First-principles data

- D03 triiron aluminide: BLYP formation energy per atom -0.19 eV/atom [measured: formation enthalpy -78 kJ/mol (assessed experimental data)]
- IrPdTeO<sub>6</sub> [P-31c]: r2SCAN minimum Te–O interatomic distance 1.96 Å, minimum Ir–O interatomic distance 1.99 Å, minimum Pd–O interatomic distance 2.22 Å
- Al<sub>2</sub>PtNi [P4/mmm], -1.6% uniaxial strain along [001]: HSE06 frequency of the lowest Γ-point optical mode (negative values denote imaginary frequencies) 101.7 cm^-1
- Cu<sub>2</sub>Pd<sub>3</sub>Ti<sub>2</sub> [C2/m]: r2SCAN plasma energy ħω_p 2.85 eV, Fermi-surface rms average of v<sub>F</sub> 2.84 ×10⁵ m/s, ρ<sub>0λ</sub> product 19.7 ×10⁻¹⁶ Ω m², smallest intraband plasma frequency 2.36 eV, maximum plasma frequency 3.22 eV, ρλ along the most favorable axis 15.5 ×10⁻¹⁶ Ω m²